Calculated properties

According to r2SCAN meta-GGA, Hf6ZnSe2 [P-62m] has a mean Bader basin volume (Hf) of 17.9 Å³, a mean Bader basin volume (Zn) of 18.0 Å³ and a mean Bader basin volume (Se) of 23.5 Å³.
According to HSE06+D3, hafnium triselenide [P21/m] has a computed band gap of 1.01 eV. When HfSe3 (P21/m) is measured, the optical gap is 1.02 eV (ZrSe3 type, diffuse reflectance spectroscopy).
According to r2SCAN meta-GGA, CsH2PO4 [P21/m] has a field gradient Vzz (Cs) of 1.10 ×10²¹ V/m², a field gradient's asymmetry (Cs) of 0.98, a quadrupole coupling size (Cs) of 0.091 MHz, a highest NQR line (Cs) of 0.017 MHz, a field gradient Vzz (P) of 2.55 ×10²¹ V/m² and a field gradient's asymmetry (P) of 0.95.
At the r2SCAN+U level, MnP4O11 [P21/c] shows an electron density of states mass of 0.55 m_e, an effective density of conduction states at 300 K of 1e+19 per cm³, a distance to the next conduction band of its spin of 0.89 eV, a hole density of states mass of 23 m_e, an effective density of valence states at 300 K of 2.7e+21 per cm³ and a distance to the next valence band of its spin of 0.00 eV.
According to MGGAC, a (100)-oriented film of Pd7Cu5 (~7 Å slab cut parallel to {10-10} of the hexagonal parent structure, with Ni occupying the outermost Cu sites) has a net magnetic moment of 0.18 μB/atom.
At the r2SCAN meta-GGA level, the (100) surface of dirubidium molybdate [Fd-3m] (alternate slab termination) (remark: may be polar) shows a surface energy of 0.72 J/m2.
At the r2SCAN+rVV10 level, a K2HgO2(001)/CaCN2(01-12) stack shows a work of separation of 0.35 J/m², a shortest distance across of 2.39 Å and an interface dipole of -1.19 eV.
At the HSE06 hybrid DFT level, a pair made of a Ca vacancy and a Na-on-Ca substitution (V_Ca–Na_Ca) in cubic calcium difluoride (remark: the host may rearrange around Na_Ca–v_Ca(-1)) shows a net spin moment (charge -1) of 0 μB.
At the r2SCAN meta-GGA level, Y2AlSi2 [Immm] shows a volume of 20.4 Å³/atom. In the lab, it shows a volume of 20.17 Å³/atom (diffraction).
According to r2SCAN meta-GGA, K3Mg2Cl7 [I4/mmm] has a net magnetic moment of 0.00 μB/atom.
According to r2SCAN+rVV10, Rb2ScNpTe4 [P2/m] has a distance to the next valence band of its spin of 0.21 eV.
According to r2SCAN meta-GGA, MgIrPtIn [F-43m] has an interband ε2 (0.5 eV) of 59, an interband ε2 (0.75 eV) of 32, an interband ε2 (1 eV) of 27, an interband ε2 (1.25 eV) of 23, an interband ε2 (1.5 eV) of 20 and an interband ε2 (2 eV) of 15.
At the r2SCAN meta-GGA level, Sc3PtAl3Ge2 [P-62m] shows a quadrupole coupling size (Al) of 6.23 MHz, a highest NQR line (Al) of 1.79 MHz, a field gradient Vzz (Ge) of -6.85 ×10²¹ V/m², a field gradient's asymmetry (Ge) of 0.00, a quadrupole coupling size (Ge) of 32.5 MHz and a highest NQR line (Ge) of 5.41 MHz.
According to r2SCAN+rVV10, a NiMnSb(111)/rhombohedral InSe(0001) stack (remark: this method failed a lab check: work of separation) has a work of separation of 1.64 J/m².
At the rVV10 level, Pb4S3O [Pm] (remark: doubtful: the cell and its end members may not have kept one structure) shows an energy of mixing from PbO and PbS in the Pbcm structure of 98.65 meV/atom.
At the HSE06 hybrid DFT level, CuMg3O4 [Pm-3m] shows an electronic permittivity of 3.98, a refractive index of 1.99, a birefringence of 0.000, a reflectance below the gap of 0.110 and an electronic polarisability of 8.81 Å³ per formula unit.
According to r2SCAN meta-GGA, Pd8ZnSe2 [Cm] has a plasma frequency of 2.72 eV, a rms Fermi velocity of 3.21 ×10⁵ m/s, a resistivity times mean free path of 22.8 ×10⁻¹⁶ Ω m², a lowest plasma frequency of 2.35 eV, a highest plasma frequency of 3.22 eV and a resistivity times mean free path along best axis of 16.8 ×10⁻¹⁶ Ω m².
According to revPBE+D3, tetraindium triselenide [Pnnm] has a volume of 27.1 Å³/atom.
At the r2SCAN+U with independent particles and HSE06's gap level, BiMnAlO5 [Pbam] (gap: HSE06, wavelength: 589, thickness: 500) shows a spread of the onset of absorption between polarisations of 0.19 eV, an absorption coefficient at 589 nm of 0.00 per μm, a limiting solar efficiency of a film 500 nm thick of 9.6 % and an electronic permittivity by independent particles of 5.60.
At the r2SCAN meta-GGA level, BaCa2Zr2O7 [Imm2] shows a mean Bader charge (Ba) of 1.60 e, a mean Bader charge (Ca) of 1.53 e, a mean Bader charge (Zr) of 2.62 e and a mean Bader charge (O) of -1.41 e.
At the r2SCAN meta-GGA level, elpasolite-type Cs2KAgF6 shows a shear modulus of 17.6 GPa, a Young's modulus of 45.7 GPa, a Poisson ratio of 0.29, a density of 4.48 g/cm³, a hydrostatic bulk modulus of 37.1 GPa and a universal anisotropy index of 1.1.
At the r2SCAN meta-GGA level, Fe3Rh2Ir6 [P-1] shows a computed band gap with spin-orbit coupling of 0.00 eV.
According to DFT (PBEsol), dreyerite (bismuth vanadium tetraoxide) has a mean lattice thermal conductivity at 300 K of 2.500 W/(m K), a lattice thermal conductivity across the c axis at 300 K of 2.148 W/(m K), a lattice thermal conductivity along the c axis at 300 K of 3.204 W/(m K) and a mean lattice thermal conductivity at 300 K with a single isotope of each element of 2.501 W/(m K). Experiment gives BiVO4 (C2/c) a thermal conductivity of 1.74 W/(m K) (polycrystal, 96% dense, 295 K, laser flash diffusivity with DSC heat capacity).
At the r2SCAN+rVV10 level, a NbAs2(10-1)/Xe(100) stack (remark: this method failed a lab check: work of separation) shows a work of separation of 0.169 J/m².
At the r2SCAN meta-GGA level, HfRh5As [P4/mmm] shows a resistivity times mean free path along worst axis of 13.1 ×10⁻¹⁶ Ω m².
According to r2SCAN + spin-orbit coupling, C15H19NO2 [P-1] has a r2SCAN gap with the coupling of 4.79 eV.
According to r2SCAN meta-GGA, ScTiZn2 [P4/mmm] has a formation energy of -0.30 eV/atom.
According to r2SCAN meta-GGA, VNiSi [Pnma] has a largest atomic moment of 1.33 μB, a magnetisation of 0.00 T, a size of the spin polarisation at Fermi level of 0.00 % and a lead of parallel spins over the best other order of -40 meV per magnetic atom.
According to DFT-LDA, Cu4Cd2SiGeS8 [Amm2] (on the lattice of Cu4Zn2SiGeS8) has a mean electron effective mass of 0.18 m_e.
According to r2SCAN meta-GGA, a pair made of a Ge-on-Si substitution and a C-on-Si substitution (Ge_Si–C_Si) in β-trisilicon tetranitride [P63/m] (remark: the host may rearrange around C_Si–Ge_Si(-4); some electrons of C_Si–Ge_Si(-4) may be the host's own; C_Si–Ge_Si(-4) may not be converged) has a transition level above valence band (-2/-4) of 4.43 eV.
According to r2SCAN meta-GGA, Pd6Zn2B [Fm-3m] has an elastic constant (C11) of 217 GPa, an elastic constant (C12) of 145 GPa and an elastic constant (C44) of 63.4 GPa.
According to r2SCAN+U, Ca3Cu2O5 [Immm] has a largest atomic moment of 0.55 μB, a magnetisation of 0.00 T and a lead of parallel spins over the best other order of -155 meV per magnetic atom.